First-principles data

Ga5P2AsSb2 (R3m)
functional: PET-MAD-S 1.6 (machine-learned potential)
lowest optical phonon frequency at Γ (imaginary shown as negative): 39.65 cm-1
orientation-averaged phonon thermal conductivity at 300 K: 18.95 W/m-K
κph(300 K) perpendicular to the c axis: 22.04 W/m-K
c-axis lattice thermal conductivity at 300 K: 12.75 W/m-K
κl,avg (300 K, no isotope scattering): 19.36 W/m-K

Ba2Ir3Pt (R-3m)
functional: LDA (VWN)
N(E) within ~0.4 eV of EF: 0.844 states/eV per atom

Sr2Fe2OS2Cl2 (I4/mmm), +1% axial strain in the [001] direction
functional: MACE-MPA-0 (machine-learned potential)
lowest optical phonon frequency at Γ (imaginary shown as negative): -55.08 cm-1

BiF3 (bismuth trifluoride) (P6_3/mmc), at 5 GPa
functional: r²SCAN
average volume per atom: 12 Å³/atom
experiment: BiF3 (Fm-3m) at ambient pressure: volume = 12.10 Å³/atom (295 K, diffraction)

HfAuZn (P-62m)
functional: r²SCAN
5d orbital population per Hf atom (occupied states): 3.3
occupied Hf 5d band center relative to the Fermi level: -2.66 eV
5d orbital population per Au atom (occupied states): 9.5
occupied Au 5d band center relative to the Fermi level: -5.77 eV
3d orbital population per Zn atom (occupied states): 9.9
occupied Zn 3d band center relative to the Fermi level: -7.51 eV

Ca2Zn2Sn3 (Cmcm)
functional: r²SCAN
electric field gradient Vzz at Zn: -2.61 ×10²¹ V/m²
EFG asymmetry (Zn): 0.35
unsigned quadrupole coupling constant (QCC) of Zn: 7.70 MHz
highest NQR transition frequency for Zn: 2.26 MHz

La3NiIr (C2/m)
functional: r²SCAN
400–700 nm absorption cross section per volume of a sphere in water in the small-particle limit: 17 μm²/μm³
700–1350 nm absorption cross section per volume of a sphere in water in the small-particle limit: 6.3 μm²/μm³

Cd(OH)2 (cadmium hydroxide) (Cm)
functional: r²SCAN
Froehlich coupling parameter of the electron polaron: 1.65
stabilisation energy of the electron polaron: 92 meV
electron polaron effective mass: 0.45 m0
Fröhlich coupling constant α for holes: 4.96
stabilisation energy of the hole polaron: 293 meV
mean polar LO phonon energy: 55 meV

Tl5I2Cl3 (C2/m)
functional: HSE
calculated electronic band gap: 2.7 eV

K2NaTlO3 (P2_1/c)
functional: r²SCAN
closest Tl–O contact distance: 2.10 Å
closest Na–O contact distance: 2.22 Å
closest K–O contact distance: 2.66 Å

Ta3PtN (Cmcm)
functional: r²SCAN
ΔEf: -0.8 eV/atom

Cs2CaSnF6 (Fm-3m), 119Sn Mössbauer spectroscopy
functional: r²SCAN
chemical isomer shift of tin relative to SnO2 or CaSnO3: 4.53 mm/s
QS(Sn): 0.00 mm/s